Simulation summary

marcasite iron disulphide, external pressure of 5 GPa / PET-OMAD-S (machine-learned potential) / volume 12.6 Å³/atom; vs experiment: FeS2 (Pnnm) at ambient pressure: volume = 13.61 Å³/atom (diffraction)
ScPS (space group P4/nmm) / r2SCAN meta-GGA / volume 16.6 Å³/atom
Ta7Te24I10 (space group P-1) / r²SCAN+rVV10 / volume 33.8 Å³/atom; vs experiment: volume = 32.85 Å³/atom (296 K, diffraction)
Al2CsI7 (space group Fdd2) / GGA-PBE / volume 86.8 Å³/atom
NaCuTe (space group Pnma) / r2SCAN meta-GGA / volume 21.8 Å³/atom; vs experiment: NaCuTe (P4/nmm): volume = 22.73 Å³/atom (diffraction)
Cd2BaP2 (space group P-3m1) / PET-OMAD-S (machine-learned potential) / volume 24.8 Å³/atom
FeMn2OF5 (space group Pmn21) / r²SCAN+U / volume 12.3 Å³/atom
CaZnO2 (space group I41/amd) / rigid-ion Morse (force field) / volume 11.6 Å³/atom
MnNaH3 (space group P4/mmm) / r²SCANh / volume 10.5 Å³/atom
NbTi2ScB4 (space group Pmm2) / r2SCAN meta-GGA / volume 11.5 Å³/atom
TaIn2S2 (space group R-3m) / vdW-DF-cx / volume 21.6 Å³/atom
InKI4 (space group I-4) / r2SCAN meta-GGA / volume 49.8 Å³/atom
CuScS2 (space group P3m1) / rev-vdW-DF2 / volume 18.1 Å³/atom; vs experiment: volume = 18.40 Å³/atom (diffraction)
Pt2Mo-type Ni2V (space group Immm) / GGA-PBE / volume 11.5 Å³/atom; vs experiment: volume = 11.57 Å³/atom (diffraction)
rhombohedral CsGeBr3 (space group R3m) / r²SCAN+rVV10 / volume 34.8 Å³/atom
AlCuNbH (space group P4/nmm) / r2SCAN meta-GGA / volume 11.5 Å³/atom
Mg2PtLi (space group P63/mmc) / GGA-PBEsol / volume 17.5 Å³/atom
CsCl-type ruthenium monosilicide (space group Pm-3m) / vdW-DF-cx / volume 12.4 Å³/atom
SrPdZn (space group P63/mmc) / r2SCAN meta-GGA / volume 23.9 Å³/atom
Zn2AuPd (space group I4/mmm) / GGA-PBE / volume 15.3 Å³/atom
alpha-titanium(II) oxide / r²SCAN+rVV10 / volume 10.6 Å³/atom; vs experiment: volume = 10.80 Å³/atom (diffraction)
Hf2Al2Ba4O11 (space group P63/mmc) / r2SCAN meta-GGA / volume 14.4 Å³/atom
Zn3Rb2SiP4 (space group C222) / r2SCAN meta-GGA / volume 22.5 Å³/atom
Co2Ni3Li2O8 (space group P-1) / r2SCAN meta-GGA / volume 9.0 Å³/atom
zincblende zinc monoxide, uniaxially strained by -2.4% along [110] / GGA-PBE / volume 12.3 Å³/atom; vs experiment: unstrained ZnO (P63mc): volume = 11.90 Å³/atom (293 K, diffraction)
Co2LaB2 (space group I4/mmm), uniaxially strained by +3% along [001] / r2SCAN meta-GGA / volume 13.4 Å³/atom
Y5Sr2As4 (space group P-3m1) / GGA-PBEsol / volume 30.1 Å³/atom
C15 HfZn2 (space group Fd-3m) / r2SCAN meta-GGA / volume 16.1 Å³/atom; vs experiment: volume = 16.34 Å³/atom (diffraction)
HgAgNa2 (space group F-43m) / r2SCAN meta-GGA / volume 22.0 Å³/atom
AlGaIn3P5 (space group R3m) / DFT-LDA / volume 23.0 Å³/atom
HfNCl (space group R-3m) / GGA-PBE / volume 19.3 Å³/atom
Ru2CuAl (space group Fm-3m) / r2SCAN meta-GGA / volume 13.0 Å³/atom